[HSE06] rock-salt CdS (Fm-3m): computed smallest valence-to-conduction band separation at the same k-point = 2.77 eV [experiment: CdS (greenockite, P63mc): band gap 2.4 eV]
[HSE06] Cu₂SrO₂ (I4₁/amd): computed smallest valence-to-conduction band separation at the same k-point = 3.12 eV [experiment: optical gap 3.3 eV (tetragonal, direct, approximate)]
[HSE06] Sn₄Cs₂Se₉ (C2): computed smallest valence-to-conduction band separation at the same k-point = 2.08 eV
[HSE06] TlGeI₃ (R3m): computed smallest valence-to-conduction band separation at the same k-point = 1.03 eV
[r²SCAN+rVV10] VPSe3 (P312): computed smallest valence-to-conduction band separation at the same k-point = 1.00 eV
[r²SCAN+U] CuCrO₅P (C2/c): computed smallest valence-to-conduction band separation at the same k-point = 1.09 eV
[HSE06] CdRbFr₂F₅ (P4/mmm): computed smallest valence-to-conduction band separation at the same k-point = 5.95 eV
[HSE06] TeO2 (P-421m): computed smallest valence-to-conduction band separation at the same k-point = 4.92 eV, computed electronic band gap Eg with SOC included = 3.81 eV [experiment: TeO2 (P41212): optical gap 3.5 eV; TeO2 (alpha-TeO2 (paratellurite), P41212): smallest direct gap 3.79 eV (powder, diffuse reflectance spectroscopy)]
[r²SCANh] SrFrSb (P4/nmm): computed smallest valence-to-conduction band separation at the same k-point = 1.94 eV, ρ_calc = 4.85 g/cm3
[HSE06] RbAlSi2Te6 (P1): computed smallest valence-to-conduction band separation at the same k-point = 2.35 eV
[HSE06] Pb₃Sb₂Te₂S₄ (R3̄m): computed smallest valence-to-conduction band separation at the same k-point = 0.61 eV
[r²SCAN+U+rVV10] W₂HBr₅ (Ama2): computed smallest valence-to-conduction band separation at the same k-point = 3.36 eV
[r²SCAN] Li2TiO3 (C2/m): computed smallest valence-to-conduction band separation at the same k-point = 3.58 eV
[HSE06] LaSbSiO₆ (P3̄1c): computed smallest valence-to-conduction band separation at the same k-point = 5.94 eV
[HSE06] ordered Ga₀.₅Al₀.₅Te (Pna2₁): computed smallest valence-to-conduction band separation at the same k-point = 1.62 eV
[r²SCAN] RbAgI₄O₁₂ (P1): computed smallest valence-to-conduction band separation at the same k-point = 1.49 eV
[HSE06] AgAsS (Pnma): computed smallest valence-to-conduction band separation at the same k-point = 0.75 eV
[HSE06] TlCs₂SbCl₆ (Fm3̄m): computed smallest valence-to-conduction band separation at the same k-point = 2.06 eV
[HSE06] HgSi₂O₄Cl₂ (P2₁/m): computed smallest valence-to-conduction band separation at the same k-point = 4.61 eV
[HSE06] RbSnClF2 (Cm): computed smallest valence-to-conduction band separation at the same k-point = 4.60 eV
[HSE06] ScAgTl₂F₆ (Fm3̄m): computed smallest valence-to-conduction band separation at the same k-point = 4.32 eV
[HSE06] AgRb₂F₄ (I4/mmm): computed smallest valence-to-conduction band separation at the same k-point = 1.35 eV
[HSE06] YNa₃Cl₆ (R3̄): computed smallest valence-to-conduction band separation at the same k-point = 6.88 eV
[HSE06] SrMgC₂O₆ (R3̄): computed smallest valence-to-conduction band separation at the same k-point = 7.34 eV, ρ_calc = 3.33 g/cm3, decomposition energy (negative if stable) = 3 meV/atom
[PBE] KClO₃ (P6₃mc): computed smallest valence-to-conduction band separation at the same k-point = 5.61 eV [experiment: KClO3 (P21/m): band gap 8.0 eV (reflection and photoemission yield spectra)]
[HSE06] BeNa₂B₂O₅ (C2/c): computed smallest valence-to-conduction band separation at the same k-point = 6.81 eV
[HSE06] α-MoCl₃: computed smallest valence-to-conduction band separation at the same k-point = 3.34 eV
[HSE06] Si₂ON₂ (Pnma): computed smallest valence-to-conduction band separation at the same k-point = 6.46 eV
[HSE06] Na3PS4 (P-43m): computed smallest valence-to-conduction band separation at the same k-point = 4.54 eV [experiment: Na3PS4 (P-421c): band gap 4.05 eV (powder, UV-vis diffuse reflectance)]
[HSE06] CuNa₂Sb (Cmcm): computed smallest valence-to-conduction band separation at the same k-point = 1.26 eV
[HSE06] BSBr (Cc): computed smallest valence-to-conduction band separation at the same k-point = 3.43 eV
[HSE06] CrHgPb₂O₆ (P1̄): computed smallest valence-to-conduction band separation at the same k-point = 2.90 eV